| compound | space group | system | theory | remark | result | lab value |
|---|---|---|---|---|---|---|
| Rb<sub>2</sub>Eu<sub>2</sub>OTe<sub>2</sub> | I4/mmm | - | r2SCAN+rVV10 | the magnetic order is undecided | magnetization M 2.0 μ_B/atom | - |
| YRu2SiC | Cmcm | wavelength: 633, thickness: 10 | DFT (PBEsol) | - | color coordinate b* 3; chroma in the L*a*b* color space 3; flat-surface solar absorptance 46 %; daylight transmittance at a film thickness of 10 nm 24 %; hyperbolic window width ΔE 0.00 eV; polarization contrast in reflectance at 633 nm 16 points | - |
| RbScO2 | I-42d | - | HSE06 hybrid DFT | - | computed smallest direct gap 4.99 eV; density ρ 3.51 g/cm3 | - |
| yttrium thiophosphate | I-4 | same cell size and shape as InPS<sub>4</sub> | PET-MAD-S 1.6 (machine-learned potential) | - | lowest ω<sub>opt</sub>(Γ) (< 0 if imaginary) 46.60 1/cm | - |
| InSn<sub>2</sub>I<sub>5</sub> | I4/mcm | - | PBEsol, on the structure from r2SCAN+rVV10 | - | electronic part of the relative permittivity from the PBEsol functional 8.9 | - |
| Mn<sub>2</sub>SbO<sub>6</sub> | P4<sub>2</sub>/mnm | - | r2SCAN+U | - | degree of spin polarisation of a current flowing in the best direction 0.0 %; maximal altermagnetic spin-splitting energy 0.00 eV; mean altermagnetic band splitting 0.000 eV; E(lowest non-altermagnetic order) − E(lowest altermagnetic order) -30.5 meV per magnetic atom | - |
| monolithium phosphate | C222 | - | r2SCAN+D4 | - | E<sub>f</sub> -1.9 eV/atom | LiH2PO4 (Pna21): formation enthalpy -1586.6 kJ/mol (298 K) |
| CrSnO4 | I41md | - | r2SCAN+U | - | E<sub>f</sub> -1.9 eV/atom | - |
| LiAgCrO<sub>4</sub> | Cmcm | - | HSE06 hybrid DFT | - | computed band gap 2.5 eV | - |
| BaPd<sub>2</sub>P<sub>4</sub> | I4/mmm | - | PBEsol, quasi-harmonic to first order | - | mean linear thermal expansivity at 300 K calculated with the PBEsol functional 10.6 ×10⁻⁶ K⁻¹; average linear thermal expansion coefficient from 300 to 1000 K calculated with PBEsol 11.5 ×10⁻⁶ K⁻¹; average Grüneisen parameter at 300 K (PBEsol) 1.68; α<sub>V</sub> B<sub>T</sub> (300 K, PBEsol) 3.21 MPa/K | - |
| Ti<sub>2</sub>AgH<sub>2</sub> | I4/mmm | - | rev-vdW-DF2 | - | density ρ 6.23 g/cm3; ΔE vs. competing phases 80 meV per atom; density of states at the Fermi level 0.71 per eV per atom | - |
| dialuminum triselenide | R3 | neutral Se self-interstitial, 30-atom supercell | DFT (PBEsol) | - | computed maximum bandgap in the neighbourhood of the Fermi energy 0.598 eV; computed occupied-unoccupied gap 0.598 eV | undoped Al2Se3 (α): band gap 3.1 eV |
| PtSeS | C2/m | - | r2SCAN+rVV10 | - | density ρ 8.36 g/cm3; ΔE vs. competing phases 8 meV per atom; energy of cohesion 4.40 eV/atom | - |
| SnCuO<sub>2</sub> | P4mm | isolated sheet, layer number N = 1 | DFT-LDA | doubtful | cleavage energy 0.4 J m⁻² | - |
| Cs<sub>4</sub>Pb<sub>3</sub>P<sub>4</sub>S<sub>15</sub> | P1 | - | r2SCAN meta-GGA | - | density ρ 3.68 g/cm3; energy of cohesion 3.49 eV/atom | - |
| Ca<sub>3</sub>Co(CN)<sub>3</sub> | R-3c | - | HSE06 hybrid DFT | - | computed smallest direct gap 1.02 eV | - |
| NaTlSe | P4/nmm | - | HSE06 hybrid DFT | - | computed band gap 1.8 eV | - |
| α-sodium vanadium trioxide | - | - | r2SCAN meta-GGA | - | maximum zone-center phonon frequency without the nonanalytic correction 993 1/cm; Raman shift of the strongest line from 700 to 1400 cm⁻¹ 993 1/cm; Raman scattering efficiency of the strongest peak in the 700–1400 cm⁻¹ range 238.5 10⁻⁹ per cm and steradian; differential Raman cross-section per unit volume summed over all non-LO lines between 700 and 1400 cm⁻¹ 298.8 10⁻⁹ per cm and steradian; area of the dominant Raman band in the 700–1400 cm⁻¹ window normalised to the whole-spectrum area 32 % | - |
| As5S6Cl7 | P1 | - | PET-MAD, harmonic (on a structure that the potential relaxed and DFT didn't) | - | lowest Γ-point optical phonon frequency from a machine-learned potential (negative if imaginary) 13 1/cm; ω<sub>max</sub>(Γ) (MLIP, no LO-TO splitting) 467 1/cm; phonon ω<sub>min</sub> over cell-doubling q (ML potential, < 0 if imaginary) -14 1/cm; most negative phonon frequency (MLIP, 0 if no imaginary modes) -14 1/cm; MLIP maximum phonon frequency 478 1/cm | - |
| Mg5Pd4Pt2Hg | P4mm | - | r2SCAN meta-GGA | - | density ρ 9.89 g/cm3; ΔE vs. competing phases 55 meV per atom; energy of cohesion 3.74 eV/atom; density of states at the Fermi level 0.22 per eV per atom | - |
| potassium sulfocyanide | Cm | - | r2SCAN meta-GGA | - | E<sub>f</sub> -0.5 eV/atom | KSCN (Pbcm): formation enthalpy -203.4 kJ/mol (298 K) |
| InAl<sub>2</sub>P<sub>2</sub>As | I-4m2 | - | DFT (PBEsol) | - | m<sub>h</sub>* (harmonic average over directions) 0.240 mₑ; polycrystalline shear modulus in the Voigt-Reuss-Hill approximation 38.76 GPa; aggregate Young's modulus Y (VRH) 99.21 GPa; elastic constant C<sub>11</sub> 135.6 GPa; elastic constant C<sub>12</sub> 33.09 GPa | - |
| YScGaN<sub>3</sub> | P3m1 | - | PET-MAD-S 1.6 (machine-learned potential) | without LO-TO splitting | maximum zone-center phonon frequency (no LO-TO splitting) 663 1/cm | - |
| beta-lithium aluminide | - | +1% uniaxial deformation along [110] | DFT (PBEsol) | - | DOS near E<sub>F</sub> (about ±0.2 eV) 0.179 states/eV per atom; mean Fermi speed 5.559 10⁵ m/s; strain energy 0.333 meV per atom; uniaxial stress σ (positive in tension) 0.713 GPa | - |
| manganese dihydrogen pyrophosphate | C2/c | - | r2SCAN+U | - | cell volume per atom 11 A^3/atom | - |
| Cd2HgZnTe4 | P3m1 | As substituting for Te (next to 3 Hg and 1 Zn), 1 in 16 | DFT-LDA | - | computed occupied-unoccupied gap 0.000 eV | - |
| Li2SiF6 | P21212 | - | r2SCAN meta-GGA | - | density ρ 2.98 g/cm3; ΔE vs. competing phases -75 meV per atom; energy of cohesion 4.84 eV/atom | Li2SiF6 (trigonal, P321): density 2.914 g/cm³ (X-ray density) |
| AuC<sub>6</sub> | P6/mmm | - | r2SCAN+SOC | doubtful: it relaxed to a cell whose proportions differ from the given one's by over 8% | DOS near E<sub>F</sub> (about ±0.2 eV) 0.179 states/eV per atom | - |
| rhombohedral LaAlO3 | R-3c | +1% biaxial strain in the (0001) plane | PET-OMat-S (machine-learned potential) | - | cell volume per atom 11 A^3/atom | unstrained LaAlO3 (R-3c): volume 11.05 Å³/atom (diffraction) |
| Mg2HfBr6 | P3m1 | - | r2SCAN+rVV10 | - | mass fraction released as Br in the first step 11.3 % | - |
| YGaN<sub>2</sub> | P3m1 | -2.4% (0001) biaxial strain | DFT (PBEsol) | - | static ε<sub>r</sub> 13 | - |
| Ti<sub>2</sub>InC MAX phase | - | - | PW91 | - | computed band gap 0.0 eV | band gap 0 eV (a metal, no gap) |